Simulation summary

Within DFT (r2SCAN), Li2ZrP2 in P-3m1 is found to have an E_f of -1.09 eV atom⁻¹.

Within DFT (r2SCAN), CaLaAg4 in Imm2 is found to have an E_f of -0.29 eV atom⁻¹.

Within DFT (r2SCAN), HgTiNa in P2₁/c is found to have an E_f of -0.13 eV atom⁻¹.

SnF₄ in I4/mmm was studied in RPBE (remark: it relaxed far from the starting structure), where its E_f equals -2.28 eV atom⁻¹. In experiments on it, the formation enthalpy is -1171 kJ/mol.